HSE06 predicts that ZrGaAl2 [I4/mmm, tetragonal] (at 15 GPa) (remark: without LO-TO splitting) has a highest zone-center phonon frequency of 356 cm⁻¹.

r2SCAN predicts that La4PtO7 [C2/m, monoclinic] (remark: has imaginary modes; without LO-TO splitting) has a highest zone-center phonon frequency of 589 cm⁻¹.

MACE-MPA-0 (machine-learned potential) gives L12 FePt3 [Pm-3m, cubic] (remark: not the ground state; without LO-TO splitting) a highest zone-center phonon frequency of 184 cm⁻¹.

r2SCAN gives CaSiTeO6 [P-6c2, hexagonal] (+3% uniaxial strain along [0001]) (remark: without LO-TO splitting) a highest zone-center phonon frequency of 824 cm⁻¹.

PBEsol gives YAl2 [P6/mmm, hexagonal] (-1% biaxial strain in the (0001) plane) (remark: without LO-TO splitting) a highest zone-center phonon frequency of 382 cm⁻¹.

PET-OMAD-S (machine-learned potential) predicts that AgZnGaAl2 [I4mm, tetragonal] (remark: without LO-TO splitting) has a highest zone-center phonon frequency of 320 cm⁻¹.

PBEsol predicts that AlB2P3 [P3m1, trigonal] (-0.75% uniaxial strain along [0001]) (remark: without LO-TO splitting) has a highest zone-center phonon frequency of 761 cm⁻¹.

WC predicts that SrNaN [I4mm] (remark: without LO-TO splitting) has a highest zone-center phonon frequency of 349 cm⁻¹.

PBEsol+U predicts that SrLa2IrO6 [P21/c] (remark: without LO-TO splitting) has a highest zone-center phonon frequency of 643 cm⁻¹.

PET-OMat-S (machine-learned potential) predicts that PdLi6 [R-3m, rhombohedral] (remark: without LO-TO splitting) has a highest zone-center phonon frequency of 385 cm⁻¹.

HSE06 predicts that CaRhNiSi2 [I-4m2, tetragonal] (+1.2% uniaxial strain along [110]) (remark: without LO-TO splitting) has a highest zone-center phonon frequency of 372 cm⁻¹.

r2SCAN predicts that MgAlNS [P4/mmm] (remark: without LO-TO splitting) has a highest zone-center phonon frequency of 522 cm⁻¹.

PET-OMat-S (machine-learned potential) predicts that Ti2VSi3 [Amm2, orthorhombic] (-1.6% biaxial strain in the (100) plane) (remark: without LO-TO splitting) has a highest zone-center phonon frequency of 394 cm⁻¹.

r2SCAN gives BaSr2F6 [I4/mmm] (remark: without LO-TO splitting) a highest zone-center phonon frequency of 357 cm⁻¹.

rVV10 gives 3R-WS2 (remark: without LO-TO splitting) a highest zone-center phonon frequency of 412 cm⁻¹. Measurements on WS2 (P63/mmc) find a highest zone-centre phonon of 438 cm⁻¹ (at 300 K, by infrared reflectance, on a pressed pellet).

rVV10 gives GeSb2Te4 [R3m] (+0.75% shear strain between [1-100] and [0001]) (remark: without LO-TO splitting) a highest zone-center phonon frequency of 171 cm⁻¹. As measured, GeSb2Te4 (alloy, R-3m) has a highest zone-centre phonon of 172.5 cm⁻¹ (film, Raman scattering at 633 nm).